| compound | space group | system | method | volume in PBEsol [Å³ per atom] | formation energy in PBEsol [eV per atom] | largest moment on an atom in PBEsol [μB] | experiment |
|---|---|---|---|---|---|---|---|
| V5Ge3 (vanadium germanide) | I4/mcm | compare: elements | DFT (PBEsol) | 13.38 | -0.436 | 0.00 | formation enthalpy -331.8 kJ/mol (tetragonal, 298 K); V5Ge3 (P63/mcm): volume 14.23 Å³/atom (diffraction) |